First-principles data

DFT-LDA gives cubic MgTiCuZn (F4̄3m) ((110) biaxial strain, ε∥ = +3%, ε⊥ = 0) a DOS within ~0.2 eV of EF of 0.540 states/eV per atom, an average vF of 4.087 10⁵ m/s, an E_strain of 20.23 meV/atom and a mean in-plane stress σ∥ (positive = tensile) of 6.799 GPa.

DFT-LDA predicts that fluorite-type PbO₂ has a DOS within ~0.2 eV of EF of 0.236 states/eV per atom and an average vF of 2.245 10⁵ m/s.

DFT (PBEsol) predicts that MnP-type NiGe (shear strain of +3.6% between the [100] and [001] directions) has a DOS within ~0.2 eV of EF of 0.303 states/eV per atom, an E_strain of 6.128 meV/atom and a τ_shear of 4.137 GPa.

mBEEF predicts that cubic NbVMn₂ (Fm3̄m) (at the lattice parameters of NbVMo₂) (remark: doubtful: the run may have ended in a false, metastable or unconverged electronic or spin state) has a DOS within ~0.2 eV of EF of 2.061 states/eV per atom, an average vF of 2.074 10⁵ m/s, an electron spin polarization in an energy window around EF of -25.38 % and a largest atomic spin magnetic moment of 3.347 Bohr magnetons.

hybrid DFT (HSE06) gives trigonal HfWC (P31m) a DOS within ~0.2 eV of EF of 0.303 states/eV per atom.

DFT (r2SCAN) gives MnP-type PdSi (uniaxial strain ε = +2.25% along [010]) a DOS within ~0.2 eV of EF of 0.219 states/eV per atom, an E_strain of 2.544 meV/atom and an applied uniaxial stress (σ > 0 for tension) of 2.497 GPa.

optPBE-vdW predicts that the (100) surface of SrCu2As2 (P4/nmm) (4.2 Å film) has a DOS within ~0.2 eV of EF of 0.448 states/eV per atom.

DFT (PBEsol) predicts that tetragonal DyRu₂Si₂ (I4/mmm) has a DOS within ~0.2 eV of EF of 1.646 states/eV per atom, an electron spin polarization in an energy window around EF of -66.67 % and a largest atomic spin magnetic moment of 4.672 Bohr magnetons. In experiments on it, the ordered moment is 10 μB (for Dy, 1.6 K, neutron diffraction).

vdW-DF3-opt1 gives tetragonal PbLaN (P4/nmm) a DOS within ~0.2 eV of EF of 0.731 states/eV per atom.

DFT (PBEsol) predicts that B20 MnSi ((110)-plane biaxial strain: +0.5%) has a DOS within ~0.2 eV of EF of 0.684 states/eV per atom, an electron spin polarization in an energy window around EF of -37.07 %, a largest atomic spin magnetic moment of 0.958 Bohr magnetons, an E_strain of 0.727 meV/atom and a mean in-plane stress σ∥ (positive = tensile) of 2.316 GPa. Experiment gives unstrained MnSi (B20, P213) an ordered moment of 0.4 μB (for Mn, approximate, low-temperature helical phase).

rVV10 gives rhombohedral Al₅NAs₂Bi₂ (R3m) (at the lattice parameters of Al₅NAs₂Sb₂) a DOS within ~0.2 eV of EF of 0.194 states/eV per atom.

r2SCAN+SOC gives tetragonal TaIrGa₅ (P4/mmm) (remark: doubtful) a DOS within ~0.2 eV of EF of 0.376 states/eV per atom.

DFT-LDA gives A15 V3Ir (Pm-3n) (remark: doubtful) a DOS within ~0.2 eV of EF of 0.713 states/eV per atom.

WC gives monoclinic CsAgF₅ (C2/m) a DOS within ~0.2 eV of EF of 0.073 states/eV per atom.

DFT (PBEsol) gives orthorhombic Hf₃NbRu₃Co (Amm2) (at the lattice parameters of Ti₃NbRu₃Co) a DOS within ~0.2 eV of EF of 0.695 states/eV per atom.

hybrid DFT (HSE06) gives Au3Ag2In (P-6m2) a DOS within ~0.2 eV of EF of 0.226 states/eV per atom.